First-principles data

Crystal  Space group  Case  Functional  Remark  Result  measured
Ga2Ru  Fddd, orthorhombic  -  GGA-PBE  -  heat of formation -0.39 eV atom⁻¹  formation enthalpy -123 kJ/mol, or -0.4249 eV/atom (powder, high-temperature direct synthesis calorimetry)
H-phase Ti2CS  -  -  r²SCAN  -  heat of formation -1.47 eV atom⁻¹  -
BiSb  Cmc21  -  r2SCAN+D4  -  exfoliation energy normalised by in-plane area 35.7 meV/Å²  -
potassium lanthanum sulfide (KLaS2)  R-3m, rhombohedral  biaxial ε∥ = +3%, (0001) plane  LDA  without LO-TO splitting  highest-frequency Γ mode without LO–TO splitting 233 cm-1  -
BaMg2(AsO4)2  R-3  temperature: 300  r²SCAN  -  highest principal lattice thermal conductivity (LTC) at 300 K from an r2SCAN phonon BTE calculation 4.21 W/(m K); directionally averaged lattice thermal conductivity κl at 300 K for a monoisotopic composition (Peierls–Boltzmann equation, r2SCAN) 3.39 W/(m K); four-phonon contribution to the total scattering rate of heat-carrying phonons at 300 K (BTE, r2SCAN) 10 %; cutoff MFP giving half of the total lattice thermal conductivity at 300 K by the BTE with the r2SCAN meta-GGA 10.9 nm  -
Ga2Ru3W  P-3m1, trigonal  -  r²SCAN  -  heat of formation -0.31 eV atom⁻¹  -
SiPCl  R3m  -  r2SCAN+rVV10  -  largest principal effective mass of holes 7.97 mₑ; splitting between the top two valence bands at the VBM 0.00 eV; smallest vertical gap to the next band up among states near the conduction band edge 0.44 eV; smallest separation ΔE_min to the next band for near-edge hole states 0.00 eV; limited density-of-states mass mde for electrons 1.87 mₑ  -
AuLaSb2  P4/nmm, tetragonal  -  GGA-PBEsol  -  ρ 9.51 g/cm3; electronic DOS g(EF) 0.35 per eV per atom  -
AlB2-type scandium diboride  P6/mmm, hexagonal  under 5 GPa pressure  GGA-PBEsol  without LO-TO splitting  highest-frequency Γ mode without LO–TO splitting 796 cm-1  -
B2 OsZr  -  -  GGA-PBEsol  -  polarization-averaged intraband plasma energy 5.197 eV; orientation-averaged ρλ product 16.75 10⁻¹⁶ Ω m²; νH 0.298; polycrystalline longitudinal elastic wave velocity vl 5.174 km/s; transverse acoustic velocity vT in polycrystalline form 2.777 km/s; Debye temperature ΘD from the average sound velocity 358.2 K  -
BeMgB2O5  P2_1/c, monoclinic  temperature: 300  Boltzmann equation in r2SCAN  -  lattice thermal conductivity (κxx + κyy + κzz)/3 at 300 K (r2SCAN, BTE) 9.30 W/(m K); r2SCAN average phonon linewidth-to-frequency ratio at 300 K 1.2 %; coherence fraction κC/(κP + κC) at 300 K from r2SCAN BTE calculations 6 %  -
TlPdPS4  P42/mcm  -  r2SCAN, of the electrons alone  -  optical anisotropy Δn 0.248; refractive index 2.248  -